First-principles data

## Ca3SiO [Imma], electrons
r²SCAN + spin-orbit coupling results
remark: The undoped crystal's own electrons and holes change the coefficient by 10 μV/K or more up to 10¹⁸ per cm³ at 600 K and up to 10¹⁹ at 900 K, and the second set's often at heavier doping and lower temperature too. Those values, of which some even have their sign reversed, hang on the gap, and on giving electrons and holes the same relaxation time. r2SCAN usually makes a gap too narrow. HSE06 gives these bands a gap of 0.58 eV
Seebeck coefficient at 900 K (doping 1e+18 per cm³): 20 μV/K
Seebeck coefficient at 900 K (doping 1e+19 per cm³): -158 μV/K
Seebeck coefficient at 900 K (doping 1e+20 per cm³): -154 μV/K

## AgNCO [P21/m]
HSE06+D3 results
lowest optical phonon at the zone centre (negative if imaginary): 38.32 cm⁻¹

## Ti5Si3(0001) (P63/mcm)/PbSe(111) (Fm-3m)
r²SCAN+rVV10 results
shortest distance across: 2.44 Å
interface dipole: -0.00492 eV

## Mo4P3Te2 [R-3m, No. 166]
r²SCAN+D4 results
bulk modulus: 74 GPa

## Hf3CoAl3Si2 [P-62m]
r²SCAN results
electrons per atom (filled shells, Hf 5d): 3.2
band centre from the Fermi level (filled shells, Hf 5d): -2.86 eV
electrons per atom (filled shells, Co 3d): 8.0
band centre from the Fermi level (filled shells, Co 3d): -2.27 eV
electrons per atom (filled shells, Al 3p): 2.3
band centre from the Fermi level (filled shells, Al 3p): -4.25 eV

## PrRu4P12 [Im-3, No. 204]
r²SCAN+rVV10 results
bulk modulus: 178 GPa
experimental value: bulk modulus = 207 GPa (filled skutterudite)

## Ni(111) on Ti-ended CaTiO3(010) (orthorhombic perovskite structure)
r²SCAN+rVV10 with HSE06 band edges results
electron barrier: 0.60 eV

## AgZnPO4 [P21, No. 4], N_O, 2a site at x = 0.23, y = 0.17, z = 0.68, in equilibrium with the competing phases the host would decompose into
r²SCAN with HSE06 band edges results
remark: further charges may be stable
formation energy with Fermi level in mid gap: 4.14 eV

## amorphous Si0.89Ba0.11O0.34N1.03
r²SCAN results
remark: a learned potential made the glass
static dielectric constant: 8.827

## orthorhombic CaHfO3(101) surface
r²SCAN results
surface energy: 1.4 J/m²

## Ge2Ta2O8(SO4) [Cc, No. 9]
HSE results
theoretical least direct gap: 5.94 eV
theoretical band gap with spin-orbit coupling: 5.80 eV
theoretical least direct gap with spin-orbit coupling: 5.84 eV

## CH8N3O3P [P21]
r²SCAN+rVV10 results
electron density of states mass: 4.9 m_e
effective density of conduction states at 300 K: 2.7e+20 per cm³
distance to the next conduction band: 0.08 eV
hole mass: 11 m_e
hole density of states mass: 15 m_e
effective density of valence states at 300 K: 1.5e+21 per cm³

## CoFe3V2O10 [P21/c, No. 14]
r²SCAN+U results
largest altermagnetic splitting: 0.09 eV
mean altermagnetic splitting: 0.007 eV
lead of the best altermagnetic order over the best other: 8.0 meV per magnetic atom

## AsS2 [P21, No. 4], In_As
r²SCAN+rVV10, against HSE06's band edges results
defect's acceptor level, above the valence-band top: 1.37 eV
defect's deepest level, from the nearer band edge: 0.69 eV

## YAgZn4 [F-43m, No. 216]
r²SCAN results
nearest neighbours (Zn–Zn): 2.62 Å
nearest neighbours (Ag–Zn): 3.08 Å
nearest neighbours (Y–Zn): 3.08 Å

## Ca2CdTeO6 [Fm-3m, No. 225]
LDA results
theoretical band gap: 1.7 eV
experimental value: Ca2CdTeO6 (P21/c): band gap = 3.9 eV (powder, diffuse reflectance)

## Ca(SH)Br [P63mc, No. 186]
r²SCAN+rVV10 results
field gradient Vzz (Ca): 1.31 ×10²¹ V/m²
field gradient's asymmetry (Ca): 0.00
quadrupole coupling size (Ca): 1.29 MHz
highest NQR line (Ca): 0.276 MHz
field gradient Vzz (H): 2.25 ×10²¹ V/m²
field gradient's asymmetry (H): 0.00

## 3R-LaCuO2
r²SCAN+U results
Debye mean of the sound speeds: 2.45 km/s
highest sound speed in any direction: 6.12 km/s
lowest sound speed in any direction: 1.43 km/s
acoustic impedance of a polycrystal: 27.7 MRayl
least lattice thermal conductivity at 300 K by Cahill's model: 0.71 W/(m K)

## LaIr2GaP [P4/nmm, No. 129]
r²SCAN results
shear modulus: 54.1 GPa
Young's modulus: 147 GPa
Poisson ratio: 0.36
density: 11.7 g/cm³
hydrostatic bulk modulus: 171 GPa
universal anisotropy index: 1.4

## MoGe3S4Se4 [P3m1, No. 156]
r²SCAN+rVV10 results
formation energy: -0.3 eV per atom

## Cs2SrP2O6 [R-3m, No. 166]
r²SCAN results
mean Bader charge (Cs): 0.87 e
mean Bader charge (Sr): 1.70 e
mean Bader charge (P): 3.02 e
mean Bader charge (O): -1.58 e

## ReO3-type ScF3
diffusion Monte Carlo on cohesion (with LDA's fixed nodes) results
cohesive energy by diffusion Monte Carlo: 5.92 eV per atom
experimental value: cohesive energy = 5.86 eV per atom (heats of formation)

## Nb4VGe3(101) surface [I4/mcm, No. 140], 11.2 Å slab
HSE12s results
work function: 4.1 eV

## GeSe2 [I-42d], at 8 GPa
PBEsol+D3(BJ)-ATM results
volume: 21 Å³ per atom